Computed values

Ta<sub>2</sub>RuAl (I4/mmm) by GGA-PBE → DOS within ~0.2 eV of E<sub>F</sub> 0.953 states/eV per atom, average Fermi velocity 4.079 10⁵ m/s
NaCl-type hafnium(IV) carbide, +4.5% shear strain between [001] and [110] by GGA-PBE → DOS within ~0.2 eV of E<sub>F</sub> 0.141 states/eV per atom, energy relative to the unstrained structure 13.88 meV/atom, shear stress τ 7.936 GPa
Ni<sub>2</sub>B (dinickel boride) (I4/mcm) by revPBE → DOS within ~0.2 eV of E<sub>F</sub> 0.613 states/eV per atom
L12 Pt<sub>3</sub>Zn by GGA-PBEsol → DOS within ~0.2 eV of E<sub>F</sub> 0.847 states/eV per atom, average Fermi velocity 4.493 10⁵ m/s, direction-averaged ω<sub>p</sub> 6.459 eV, mean ρ<sub>0</sub> × λ over crystal directions 6.774 10⁻¹⁶ Ω m²
TaNbC<sub>2</sub> (P4/mmm) by r2SCAN meta-GGA → DOS within ~0.2 eV of E<sub>F</sub> 0.324 states/eV per atom, average Fermi velocity 8.951 10⁵ m/s
SiOs (Pm-3m) by GGA-PBEsol → DOS within ~0.2 eV of E<sub>F</sub> 0.131 states/eV per atom, arithmetic mean of the Voigt and Reuss shear moduli 141.8 GPa, VRH Young's modulus 369.4 GPa, elastic constant C<sub>11</sub> 616.7 GPa, elastic constant C<sub>12</sub> 159.0 GPa, elastic constant C<sub>44</sub> 101.9 GPa
α-cesium trichlorochromate(II) (P6<sub>3</sub>/mmc), spins ferromagnetic by GGA-PBE → DOS within ~0.2 eV of E<sub>F</sub> 0.635 states/eV per atom, spin polarisation of the electronic states near the Fermi level 100 %, maximum atom-resolved spin moment 3.624 Bohr magnetons [experimental value: CsCrCl3 (phase not stated): ordered moment 3.2 μB (for Cr, neutron diffraction)]
alpha-elemental tin, +1.5% biaxial strain in the (110) plane by PW91 → DOS within ~0.2 eV of E<sub>F</sub> 0.098 states/eV per atom, energy relative to the unstrained structure 3.535 meV/atom, mean in-plane normal stress in the tension-positive convention 1.039 GPa
Cu (copper) (Fm-3m), (110) facet, 5.1 Å film by r2SCAN meta-GGA (remark: doubtful) → DOS within ~0.2 eV of E<sub>F</sub> 0.365 states/eV per atom
SrCuP (P6<sub>3</sub>/mmc) by GGA-PBE → DOS within ~0.2 eV of E<sub>F</sub> 0.114 states/eV per atom
hexagonal close-packed yttrium by PW91 → DOS within ~0.2 eV of E<sub>F</sub> 1.990 states/eV per atom, average Fermi velocity 2.541 10⁵ m/s
YGa<sub>2</sub> (P6/mmm) by r2SCAN+SOC → DOS within ~0.2 eV of E<sub>F</sub> 0.364 states/eV per atom, average Fermi velocity 6.934 10⁵ m/s, direction-averaged ω<sub>p</sub> 4.888 eV, Drude plasma frequency for light polarized in the basal plane 5.147 eV, intraband plasma frequency ω<sub>p</sub> (E ∥ c) 4.324 eV, mean ρ<sub>0</sub> × λ over crystal directions 15.16 10⁻¹⁶ Ω m²
B2 IrAl (Pm-3m), at 6 GPa by AM05 (remark: doubtful) → DOS within ~0.2 eV of E<sub>F</sub> 0.214 states/eV per atom
α-aluminium by vdW-DF → DOS within ~0.2 eV of E<sub>F</sub> 0.421 states/eV per atom, average Fermi velocity 14.46 10⁵ m/s, direction-averaged ω<sub>p</sub> 12.49 eV, mean ρ<sub>0</sub> × λ over crystal directions 5.079 10⁻¹⁶ Ω m² [experimental value: plasma energy 14.98 eV, product of resistivity and mean free path 7.6 10⁻¹⁶ Ω m² (single crystal, by Fuchs' model, residual resistivity against thickness)]
TiNi2Al (Fm-3m) by GGA-PBEsol → DOS within ~0.2 eV of E<sub>F</sub> 0.855 states/eV per atom, average Fermi velocity 3.083 10⁵ m/s, direction-averaged ω<sub>p</sub> 4.265 eV, mean ρ<sub>0</sub> × λ over crystal directions 8.879 10⁻¹⁶ Ω m²
AuIn<sub>2</sub> (Fm-3m), at 8 GPa by r2SCAN meta-GGA → DOS within ~0.2 eV of E<sub>F</sub> 0.275 states/eV per atom, average Fermi velocity 13.37 10⁵ m/s, direction-averaged ω<sub>p</sub> 8.002 eV, mean ρ<sub>0</sub> × λ over crystal directions 11.23 10⁻¹⁶ Ω m²